First-principles data

| Compound | Space group | Theory | Lowest q = 0 optical phonon frequency ν_opt (minus sign if imaginary) [cm-1] | Tr(κ_L)/3 at 300 K [W/(m K)] | in-plane (⊥ c) lattice thermal conductivity at 300 K [W/(m K)] | Mean phonon thermal conductivity κ_ph at 300 K, excluding phonon-isotope scattering [W/(m K)] | observed |
|---|---|---|---|---|---|---|---|
| copper indium selenide | #156 | PBEsol | 31.72 | 4.761 | 5.486 | 4.795 | CuInSe2 (I-42d): thermal conductivity 4.6 W/(m K) (300 K); CuInSe2 (chalcopyrite, I-42d): thermal conductivity 3.7 W/(m K) (300 K) |